Computed values

1. hexagonal NaNbSe₂ (space group No. 194): HSE06 with spin-orbit coupling calculated band gap 0.97 eV
2. BaNb2O3N2 (space group C2/m): HSE06 calculated direct band gap 1.58 eV
3. hexagonal K₄Po₃ (space group No. 194): HSE06 calculated direct band gap 1.36 eV
4. KNO (space group P21/m): r²SCAN ε∞ 2.40, lowest optical phonon frequency at Γ 52 cm-1, maximum phonon frequency ω_max at Γ (with NAC) 1332 cm-1
5. tetragonal YbAg₄ (space group No. 87): PBE calculated band gap 0.00 eV
6. rhombohedral Sc₄C₃ (space group No. 166): PET-OMat-S+D3(BJ) (machine-learned potential) softest optical mode frequency at q = 0 (negative if unstable) 111.7 cm-1
7. triclinic Na₂S₂O₈ (space group No. 2): r²SCAN ε∞ 2.27, lowest optical phonon frequency 47 cm-1, maximum phonon frequency ω_max at Γ (with NAC) 1353 cm-1, dielectric factor 1/ε∞ − 1/ε0 in the Fröhlich coupling 0.240
8. alpha-Sn: LDA volume per atom 34.3 Å3/atom; vs expt.: volume 34.19 Å³/atom (diffraction)
9. trigonal Co₂IrAl₃ (space group No. 164): PET-OMAD-S (machine-learned potential) volume per atom 12.1 Å3/atom
10. tetragonal HfTiC₂ (space group No. 123): PET-OMat-S (machine-learned potential) (remark: without LO-TO splitting) highest-frequency Γ mode without LO–TO splitting 632 cm-1
11. hexagonal SrPd₃Zn₂ (space group No. 191): phonons alone in r²SCAN, at 300 K electron λ_mfp (300 K, r2SCAN) 20.7 nm
12. KTl2AuO2 (space group Pnnm): rev-vdW-DF2 net spin moment 0.00 Bohr magnetons per atom
13. tetragonal AgYF₄ (space group No. 140): r²SCAN volume per atom 14.4 Å3/atom
14. pyrite-type OsO₂: linear response in PBEsol λ 0.31
15. hexagonal SrHg₅ (space group No. 191): r²SCAN net spin moment 0.00 Bohr magnetons per atom
16. Al3InSb4 (space group P-43m): PBE crystal density 4.477 g/cm³, mean nearest-neighbour distance 2.725 Å, lattice constant a 6.327 Å, mean bond length between the Sb site and its 4 nearest neighbours 2.741 Å